Compound & Symmetry & System & observed & Theory & Remark & Result \\
\hline
triclinic C$_{36}$H$_{26}$Cd$_2$Cl$_4$N$_8$ & P-1 & - & - & r2SCAN+rVV10 & - & V$_{zz}$(Cd) -7.99 ×10²¹ V/m²; η$_Q$(Cd) 0.69 \\
rhombohedral RbHoO$_2$(10-14) on top of tetragonal CuInS$_2$(101) & - & - & - & r2SCAN+rVV10 & - & work of separation W$_{sep}$ 0.572 J m-2; shortest nearest-neighbour distance across the interface 2.03 angstrom; interfacial dipole energy -1.71 eV \\
tetragonal B2 C1 La1 Ni2 & I4/mmm & - & - & r²SCAN & - & EPC constant λ 0.32; percentage of the electron-phonon coupling constant λ from the three lowest branches 28 %; SC transition temperature (Tc) 0.00 K; superconducting critical temperature T$_c$ (anisotropic calculation) 0.15 K; electronic heat capacity coefficient renormalised by electron-phonon coupling 6.5 mJ/(K² mol of formula units); D(E$_F$) including both spins 0.35 per eV per atom \\
tetragonal Fe1 O6 Ta1 Ti1 & P4$_2$nm & - & - & r2SCAN+U & - & 2p-projected electron count per O site in the occupied bands 5.0; occupied O 2p band centre relative to the VBM -2.78 eV \\
hexagonal Ba1 O3 Pt1 & P6$_3$/mmc & - & - & LDA+SOC & - & theoretical band-gap energy 1.57 eV \\
tetragonal Ni1 Ta1 & P4/nmm & under biaxial strain of +1.5% in the (001) plane & - & r²SCAN & - & lowest optical phonon frequency at Γ (imaginary shown as negative) 139.6 cm^-1 \\
trigonal Ga3 In1 N4 & P3m1 & silicon atom occupying a gallium lattice site, Wyckoff site 1b, x = 1/3, y = 2/3, z = 0.74, in equilibrium with the competing phases the host would decompose into & - & r2SCAN with HSE06 band edges & - & formation energy at the VBM for charge state +1 -1.26 eV; formation energy at the VBM for charge state 0 0.58 eV \\
tetragonal Ag2 Ca3 & P4/mbm & - & - & r²SCAN & - & ω$_p$ 3.88 eV; rms electron group velocity at E$_F$ 4.73 ×10⁵ m/s; product of electrical resistivity ρ and carrier mean free path λ 16.8 ×10⁻¹⁶ Ω m²; ω$_p$,min 3.80 eV; max. plasma freq. 4.03 eV; ρ × λ (best axis) 15.5 ×10⁻¹⁶ Ω m² \\
tetragonal Ca1 Fe1 P2 Ru1 & I-4m2 & constrained to the SrRuFeP$_2$ lattice & - & PBEsol & - & mean density of states in a window of roughly ±0.2 eV centred on E$_F$ 0.481 states/eV per atom \\
monoclinic Rb3 Te6 Ti1 U2 & C2/m & - & - & r2SCAN+rVV10 & - & U magnetic moment 2.61 μ_B; Ti magnetic moment 1.40 μ_B \\
rhombohedral Bi2 Mn1 Te4 & R-3m & at a temperature of 300 K & - & r2SCAN+rVV10 & - & median heat-carrier MFP 15 nm; median speed of heat-carrying phonons 1.2 km s⁻¹; κ-weighted median phonon relaxation time 12 ps \\
tetragonal La3 Rh1 Te2 & I4/mmm & - & - & r2SCAN+rVV10 & - & 5s-projected electron count per Te site in the occupied bands 1.6; centroid of the occupied Te 5s PDOS (E$_F$ = 0) -11.95 eV; 5p-projected electron count per Te site in the occupied bands 4.4; centroid of the occupied Te 5p PDOS (E$_F$ = 0) -3.66 eV \\
tetragonal B2 Ru5 Ta1 Y2 & P4/mbm & - & - & r²SCAN & - & σ$_{abs}$/V for a small spherical nanoparticle in water at λ = 400–700 nm 8.9 μm²/μm³; σ$_{abs}$/V for a small spherical nanoparticle in water at λ = 700–1350 nm 7.0 μm²/μm³ \\
orthorhombic Bi2 Mg1 Sn2 & Cmc2$_1$ & (0 1 0) slab & - & r²SCAN & - & work function 3.93 eV \\
hexagonal Pd1 Ru1 & P-6m2 & superlattice period 1 + 1 & - & PBEsol & - & atomic volume 13.9 Å^3/atom \\
monoclinic Sb1 Zr5 & C2/m & 121Sb Mössbauer spectroscopy & - & r²SCAN & - & Sb IS vs. InSb 2.31 mm/s; e²qQ for Sb 2.22 mm/s; V$_{zz}$(Sb) -5.07 ×10²¹ V/m²; η$_Q$(Sb) 0.33 \\
polar orthorhombic HfO$_2$ & Pca2$_1$ & vacancy on the oxygen sublattice neighboring a vacancy on the hafnium sublattice & - & HSE06 & the host may rearrange around v_Hf–v_O(0) & total magnetic moment in charge state 0 0 μ_B \\
Hf3FeIr2 & P4/mmm & - & - & r2SCAN+rVV10 & doubtful & net spin moment 0.29 Bohr magnetons per atom \\
Na2SiTeSe2 & Cmc21 & - & - & r²SCAN & - & ρ 3.21 g/cm3; decomposition energy (negative if stable) 70 meV atom⁻¹; cohesion energy 3.21 eV atom⁻¹ \\
β-PbO & Pbcm & under 3 GPa pressure & PbO (Pbcm) at ambient pressure: volume = 19.30 Å³/atom (diffraction) & r2SCAN+rVV10 & - & atomic volume 17.7 Å^3/atom \\
rhombohedral Nb2 Ru3 Sn2 & R3m & - & - & r2SCAN + SOC & The undoped crystal's own electrons and holes change the coefficient by 10 μV/K or more up to 10¹⁸ per cm³ at 300 K, up to 10¹⁹ at 600 K and up to 10²⁰ at 900 K, and the second set's often at heavier doping and lower temperature too. Those values, of which some even have their sign reversed, hang on the gap, and on giving electrons and holes the same relaxation time. HSE06 gives these bands a gap of 0.69 eV & intrinsic carrier concentration at 300 K 1.4e+17 per cm³; intrinsic carrier concentration at 600 K 5.8e+18 per cm³; intrinsic carrier concentration at 900 K 2.8e+19 per cm³ \\
K4RuO4 & I4/m & - & - & r²SCAN & - & Pugh ratio (K/G) 2.15; longitudinal speed of sound 4.14 km s⁻¹; shear wave velocity 2.22 km s⁻¹; v$_m$ 2.48 km s⁻¹; Debye temperature (Θ$_D$) 281 K; lower limit of lattice thermal conductivity 0.69 W m⁻¹ K⁻¹ \\
trigonal Ca1 Cl6 Pu1 Rb1 & P-31c & - & - & r2SCAN+rVV10 & - & Pu magnetic moment 4.71 μ_B \\
orthorhombic Li1 Na1 Se1 & Pnma & at a temperature of 300 K & - & r²SCAN & - & ω at 50% κ$_{ph}$ accumulation 68 cm^-1; ω at 90% κ$_{ph}$ accumulation 115 cm^-1 \\